[r2SCAN+rVV10] C11H18O4 in No. 4: energy above hull = 156 meV/atom, cohesive energy = 4.52 eV/atom, density = 1.34 g/cm³
[r2SCAN] Ta2Rh3Ir3 in No. 47: mean Bader charge (Ta) = 1.70 e, mean Bader charge (Rh) = -0.40 e, mean Bader charge (Ir) = -0.73 e
[r2SCAN] Zr3Se4 in No. 65: states at the Fermi level = 0.56 per eV per atom
[r2SCAN] Cu2CdSiSe4 in No. 31 (remark: without LO-TO splitting): highest zone-center phonon = 412 cm-1
[r2SCAN+rVV10] C10H9F2N3O in No. 2: electrons per atom (filled shells, C 2p) = 2.6, band centre from the valence band top (filled shells, C 2p) = -5.30 eV, electrons per atom (filled shells, H 1s) = 0.7, band centre from the valence band top (filled shells, H 1s) = -5.69 eV, electrons per atom (filled shells, O 2p) = 4.7, band centre from the valence band top (filled shells, O 2p) = -3.63 eV
[MEAM (force field)] Ti3Pd5 in No. 123, -1.6% biaxial strain in the (110) plane: lowest optical phonon at the zone centre (negative if imaginary) = 78.56 cm⁻¹
[r2SCAN with HSE06 band edges] β-zinc diphosphide, S on the P site, site 4e at 0.38 0.57 0.72: emission width at 300 K (electron capture at charge +1) = 0.30 eV
[HSE06] Ruddlesden–Popper Sr3Ti2O7: theoretical least direct gap = 3.74 eV, theoretical band gap with spin-orbit coupling = 3.46 eV [observed: band gap 3.44 eV (powder, 295 K, diffuse reflectance)]
[r2SCAN] HfAsSe in No. 71: interband ε2 (0.5 eV) = 29, interband ε2 (0.75 eV) = 12, interband ε2 (1 eV) = 9.5, interband ε2 (1.25 eV) = 9.6, interband ε2 (1.5 eV) = 13, interband ε2 (2 eV) = 13
[vdW-DF2] Lu2Pt2Ga in No. 12: density of states within about 0.4 eV of the Fermi level = 0.628 states/eV per atom
[r2SCAN] alpha-Gd2NCl3: field gradient Vzz (Gd) = 17.3 ×10²¹ V/m², field gradient's asymmetry (Gd) = 0.59, quadrupole coupling size (Gd) = 530 MHz, highest NQR line (Gd) = 280 MHz, field gradient Vzz (N) = -0.83 ×10²¹ V/m², field gradient's asymmetry (N) = 0.36
[r2SCAN+rVV10] CsPrZnTe3 in Cmcm: electron density of states mass = 0.88 m_e, effective density of conduction states at 300 K = 2.1e+19 per cm³, distance to the next conduction band = 0.20 eV, hole mass = 0.49 m_e, hole density of states mass = 0.85 m_e, effective density of valence states at 300 K = 2e+19 per cm³
[r2SCAN+rVV10] CaLa2IrO6 in P21/m: volume = 14.5 Å³/atom
[r2SCAN+rVV10] Lu2O3 (110) on GaSb (110): work of separation = 0.58 J/m², shortest distance across = 1.88 Å, interface dipole = -1.08 eV
[r2SCAN] YPd4Ag in No. 216: interband ε2 (3 eV) = 9.8, interband ε2 (5 eV) = 7.8
[r2SCAN+D3(BJ)] Rb2NaRhF6 in Fm-3m, (110) surface, 6.0 Å film: theoretical smallest direct gap = 2.506 eV